{"formula": "BrCl6HOs", "sg": "P1, #1", "xc": "r2SCAN+rVV10", "V/N [Å3/atom]": 25.7}
{"formula": "(111)-oriented Sn2Zr3 surface", "sg": "P4/mbm, #127", "xc": "DFT (r2SCAN)", "workfunction [eV]": 4.10}
{"formula": "Al3Ga2O8", "sg": "C2/m, #12", "case": "+2% biaxial strain in the (010) plane, other dimensions held", "xc": "DFT (PBEsol)", "remark": "without LO-TO splitting", "top zone-centre optical mode [cm-1]": 720}
{"formula": "Sr2CuCrO3S", "sg": "P4/nmm", "case": "at 300 K", "xc": "DFT (r2SCAN)", "frequency at 50% cumulative lattice thermal conductivity [cm-1]": 62, "frequency at 90% cumulative lattice thermal conductivity [cm-1]": 360}
{"formula": "Ni2Pt3", "sg": "P-1, #2", "case": "spins alternating (100) planes", "xc": "vdW-DF2", "remark": "doubtful: it includes the strain energy of another functional's geometry", "total energy minus that of the run with ferromagnetic starting moments [meV per Ni atom]": 33.36}
{"formula": "BaCaGa4O8", "sg": "Imm2, #44", "case": "magnesium substitutional on gallium, in the growth that favours it most", "xc": "r2SCAN with HSE06 band edges", "E_f(q = +2, EF = E_VBM) [eV]": 1.78, "E_f(q = 0, EF = E_VBM) [eV]": 1.79, "E_f(q = -1, EF = E_VBM) [eV]": 3.47}
{"formula": "Ba2F6ORh", "sg": "Cc, #9", "xc": "DFT (r2SCAN)", "modulus of rigidity [GPa]": 30.4, "modulus of elasticity in tension [GPa]": 79.1, "Poisson's ratio": 0.30, "crystallographic density Dx [g/cc]": 5.48, "bulk modulus B [GPa]": 64.3, "universal anisotropic index": 0.47}
{"formula": "jacobsite (Fe2MnO4)", "xc": "r2SCAN+U", "Mn-site Vzz [×10²¹ V/m²]": 0.00, "Fe-site Vzz [×10²¹ V/m²]": -2.42, "quadrupole asymmetry parameter for iron": 0.00, "O-site Vzz [×10²¹ V/m²]": 0.83, "quadrupole asymmetry parameter for oxygen": 0.00, "modulus of the oxygen nuclear quadrupole coupling e²Qq/h [MHz]": 0.512}
{"formula": "MgPd14Zn", "sg": "P4/mmm", "xc": "DFT (r2SCAN)", "reflectance at a wavelength of 450 nm [%]": 63, "reflectance at a wavelength of 550 nm [%]": 67, "reflectance at a wavelength of 633 nm [%]": 70, "reflectance at a wavelength of 650 nm [%]": 70}
{"formula": "Cl6KSnTm", "sg": "P312, #149", "xc": "r2SCAN+rVV10", "Cl 3p orbital occupancy per atom": 5.5, "VBM-referenced center of mass of the occupied Cl 3p partial DOS [eV]": -2.45}
{"formula": "NaUF5·H2O", "sg": "P21/c, #14", "xc": "r2SCAN+U", "Na-site Vzz [×10²¹ V/m²]": -0.77, "quadrupole asymmetry parameter for sodium": 0.46, "modulus of the sodium nuclear quadrupole coupling e²Qq/h [MHz]": 1.95, "highest pure quadrupole resonance frequency of sodium [MHz]": 1.01, "O-site Vzz [×10²¹ V/m²]": -14.6, "quadrupole asymmetry parameter for oxygen": 0.80}
{"formula": "ordered Ga0.75Al0.25P", "sg": "Cm, #8", "xc": "DFT (LDA)", "computed Eg^dir [eV]": 1.377}
{"formula": "NiO4Ta", "sg": "P2/c, #13", "xc": "r2SCAN+U", "modulus of the tantalum nuclear quadrupole coupling e²Qq/h [MHz]": 1167, "highest pure quadrupole resonance frequency of tantalum [MHz]": 243}
{"formula": "AgMnSe2", "sg": "P-3m1", "xc": "r2SCAN + SOC", "Ag orbital magnetic moment (spin quantization axis along c) [μ_B]": 0.006, "Ag orbital moment for magnetization along the a axis [μ_B]": 0.006}
{"formula": "2H delafossite AlCuO2", "xc": "r2SCANh", "V/N [Å3/atom]": 9.8, "observed": "volume 9.99 Å³/atom (diffraction)"}
{"formula": "ThO2", "sg": "Fm-3m", "case": "at 300 K", "xc": "DFT (r2SCAN)", "percentage ratio of third-order to harmonic forces under classical thermal sampling": 12, "percentage contribution of four-phonon processes to the scattering of heat-carrying phonons": 3, "percentage of lattice thermal conductivity from wave-like tunnelling": 2}